DFT results

Within DFT (PBEsol), Nb2CSn (space group P63/mmc, #194) (constrained to the Nb2CAs lattice) is found to have an intrinsic resistivity at 300 K of 15 μΩ cm. When unstrained Nb2CSn (211 MAX phase, P63/mmc) is measured, the resistivity is 57.7 μΩ cm (300 K).

Pt (space group Fm-3m, #225) (under +2.4% shear between [110] and [001]) was studied in r2SCAN meta-GGA, where its intrinsic resistivity at 300 K equals 10 μΩ cm. As measured, unstrained Pt (Fm-3m) has a resistivity of 10.6 μΩ cm (wire).

NaPdH3 (space group Pm-3m) was studied in r2SCAN meta-GGA, where its intrinsic resistivity at 300 K equals 2 μΩ cm.

K (space group Im-3m, #229) was studied in DFT (PBEsol), where its intrinsic resistivity at 300 K equals 6 μΩ cm. In experiments on it, the resistivity is 7.39 μΩ cm (polycrystal, 298 K).

Within r2SCAN meta-GGA, CaYCdIn (space group F-43m, #216) is found to have an intrinsic resistivity at 300 K of 20 μΩ cm.

B2 RuGa (space group Pm-3m) was studied in r2SCAN meta-GGA, where its intrinsic resistivity at 300 K equals 11 μΩ cm.

Li2PtZn (space group F-43m, #216) was studied in DFT (PBEsol), where its intrinsic resistivity at 300 K equals 8 μΩ cm.

TaWAl6 (space group Cmmm, #65) was studied in r2SCAN meta-GGA, where its intrinsic resistivity at 300 K equals 38 μΩ cm.

Within r2SCAN meta-GGA, HfTaC2 (space group P4/mmm) is found to have an intrinsic resistivity at 300 K of 18 μΩ cm.

Al (space group Fm-3m) (-0.5% uniaxial strain along [110]) was studied in r2SCAN meta-GGA, where its intrinsic resistivity at 300 K equals 2 μΩ cm. In experiments on unstrained Al (Fm-3m), the resistivity is 2.6 μΩ cm (293 K).

hexagonal ReB2 (space group P63/mmc) (at 16 GPa) was studied in r2SCAN meta-GGA, where its intrinsic resistivity at 300 K equals 5 μΩ cm.

Within DFT (PBEsol), D022 NbAl3 (space group I4/mmm) (+2% uniaxial strain along [110]) (remark: doubtful) is found to have an intrinsic resistivity at 300 K of 24 μΩ cm.

Within DFT (PBEsol), B2 CoAl is found to have an intrinsic resistivity at 300 K of 4 μΩ cm. When CoAl (Pm-3m) is measured, the resistivity is 14 μΩ cm (295 K).

Within DFT (PBEsol), B1 ZrN (at 8 GPa) is found to have an intrinsic resistivity at 300 K of 10 μΩ cm. Experimentally, ZrN (fcc, Fm-3m) at ambient pressure has a resistivity of 21 μΩ cm.

ScAuGe (space group P63mc, #186) was studied in DFT (PBEsol) (remark: doubtful), where its intrinsic resistivity at 300 K equals 54 μΩ cm. In the lab, it shows a resistivity of 60 μΩ cm (polycrystal, 300 K).

Within DFT (PBEsol), InAlNSb (space group R3m, #160) (constrained to the InGaNSb lattice) (remark: doubtful) is found to have an intrinsic resistivity at 300 K of 41 μΩ cm.